DFT results

| crystal | space group | case | lab value | method | remark | result |
|---|---|---|---|---|---|---|
| Sr2Pd3O8 | C2/m | - | - | r²SCAN | - | V/N 13.8 Å^3/atom |
| TaNbGaC | P63mc | (10-10) slab, terminated by Ga (out of TaNbGa), with TaNb (out of TaNbGa) and 2 C beneath | - | r²SCAN | - | work function φ 4.04 eV |
| Ti2AuB | Cmcm | - | - | r²SCAN | - | theoretical band gap 0.00 eV |
| coesite (silica) | C2/c | C substitutional on O, 8f (0.23, 0.35, 0.67) | - | HSE06 | further charges may be stable | ε(+2/+1) − E_v 0.66 eV; E_c − ε(+2/+1) 7.04 eV; ε(+1/0) − E_v 2.41 eV; E_c − ε(+1/0) 5.29 eV; ε(0/-2) − E_v 5.01 eV; E_c − ε(0/-2) 2.69 eV |
| AcTiAsO2 | Cmcm | temperature: 600 K | - | r²SCAN | - | frequency at 50% cumulative lattice thermal conductivity for 100 nm grains 81 1/cm; frequency at 90% cumulative lattice thermal conductivity for 100 nm grains 347 1/cm |
| LiMn2SnO6 | P1 | - | - | r2SCAN+U | - | Bader volume averaged over Li sites 3.1 Å^3; Bader volume averaged over Mn sites 7.4 Å^3; Bader volume averaged over Sn sites 10.1 Å^3; Bader volume averaged over O sites 12.5 Å^3 |
| BaMgSb2 | P4/nmm | - | - | r2SCAN+rVV10 | - | mean Bader charge on barium atoms 1.30 e; mean Bader charge on magnesium atoms 1.54 e; mean Bader charge on antimony atoms -1.42 e |
| Lu2Zn6Th2O6S7 | P-4m2 | (001) slab | - | r²SCAN | - | surface formation energy 0.74 J/m^2 |
| BaAg2S2 | P-3m1 | - | - | r²SCAN | - | energy separation between the two highest valence bands 0.00 eV |
| Nb10Sn7 | P-31m | - | - | r²SCAN | - | Nb 4d PDOS per atom integrated over occupied states 4.4; occupied Nb 4d band center relative to the Fermi level -2.30 eV; Sn 5s PDOS per atom integrated over occupied states 1.2; occupied Sn 5s band center relative to the Fermi level -8.53 eV; Sn 5p PDOS per atom integrated over occupied states 2.7; occupied Sn 5p band center relative to the Fermi level -3.52 eV |
| Hg2OS | P3 | - | - | r2SCAN+rVV10 | - | net magnetic moment μ 0.00 μB per atom |
| Sc4CBi2N | P-3m1 | - | - | r²SCAN | - | ρ × λ (worst axis) 121 ×10⁻¹⁶ Ω m² |
| MnAg3 | P4/mmm | - | - | r²SCAN | - | V/N 16.9 Å^3/atom |
| Ca2AgWO6 | P1 | - | - | r²SCAN | - | spacing between the uppermost valence band and the next one of like spin 0.16 eV |
| Ni5ZnSe | P4/mmm | - | - | r²SCAN | - | theoretical band gap 0.00 eV |
| LaCoZnGa2 | P4/mmm | - | - | r²SCAN | - | mean Bader charge on lanthanum atoms 1.34 e; mean Bader charge on cobalt atoms -0.61 e; mean Bader charge on zinc atoms -0.16 e; mean Bader charge on gallium atoms -0.29 e |
| Cs2Rb2TeSe | P4mm | - | - | r2SCAN+rVV10 shifted to the HSE06 gap | - | theoretical onset energy in excess of the band gap E_g 0.41 eV; direct absorption onset at α = 10 μm⁻¹ 3.53 eV; direct absorption coefficient at 589 nm 0.00 per μm; theoretical maximum power conversion efficiency of a 0.5 μm thick solar cell from direct absorption 3.5 % |
| KMnBi | P4/nmm | - | - | r2SCAN with spin–orbit coupling | - | magnetic anisotropy constant K 2.98 MJ/m³; anisotropy energy E_ani 1.7 meV per magnetic atom |
| ScBiSbInO6 | R3 | pressure: 8 GPa | - | GLLB-SC | - | theoretical band gap 4.41 eV |
| rock-salt calcium oxide | - | - | highest zone-centre phonon 295 cm⁻¹ (infrared dielectric response) | vdW-DF-cx | without LO-TO splitting | highest phonon wavenumber at q = 0 (without LO–TO splitting) 281 1/cm |
| Bi(SO4)F | C2/m | - | - | r2SCAN shifted to the HSE06 gap with spin–orbit coupling | - | direct absorption onset at α = 1 μm⁻¹ 4.79 eV; theoretical onset energy in excess of the band gap E_g 0.01 eV; direct absorption onset at α = 10 μm⁻¹ 5.03 eV; direct absorption coefficient at 589 nm 0.00 per μm; theoretical maximum power conversion efficiency of a 0.5 μm thick solar cell from direct absorption 0.0 % |
| Ca2AcPaP4 | P2/m | - | - | r2SCAN+rVV10 | - | formation energy from the elements -1.47 eV per atom |
| CuInTeS | Cc | - | - | r²SCAN | - | formation energy from the elements -0.48 eV per atom |
| rubidium monophosphide (RbP) | Pnma | - | - | r2SCAN+rVV10 | - | DOS(E_F) 0.30 per eV per atom |